Calculated properties

With r²SCAN+U, we obtain for lithium cobalt oxide (LiCoO₂) in P6₃/mmc, #194 (remark: without LO-TO splitting) a top zone-centre optical mode of 685 cm^-1. When LiCoO2 (rhombohedral layered, R-3m) is measured, the highest zone-centre phonon is 595 cm⁻¹ (Raman spectroscopy).

Calculations on Hf2Rh3Si2 in Pbam with GGA-PBE yield a ΔEf of -1.02 eV/atom.